- rhombohedral NiLaO3, double counting: following, kelvin: 600: PBEsol+DMFT at 600 K, paramagnetic PM-state E_gap (DMFT) 0.0 eV, DMFT mass enhancement 2.8, linear specific-heat coefficient γ (DMFT, per f.u.) 11.4 mJ/(mol K²), max. long-lived local moment mz (DMFT, PM phase) 0.6 μB, max. local √⟨m_z²⟩ (DMFT) 1.37 μB; vs observed: NiLaO3 (R-3c): band gap = 0 eV (a metal, no gap), Sommerfeld coefficient = 11.7 mJ/(mol K²) (on a single crystal)
- cubic GaNi3 (Pm-3m, No. 221), double counting: fixed, kelvin: 600: PBEsol+DMFT at 600 K with a fixed double counting, paramagnetic PM-state E_gap (DMFT) 0.0 eV, DMFT mass enhancement 1.7, linear specific-heat coefficient γ (DMFT, per f.u.) 22.2 mJ/(mol K²), max. long-lived local moment mz (DMFT, PM phase) 0.2 μB, max. local √⟨m_z²⟩ (DMFT) 1.01 μB; vs observed: GaNi3 (Cu3Au type, Pm-3m): band gap = 0 eV (a metal, no gap), Sommerfeld coefficient = 24 mJ/(mol K²)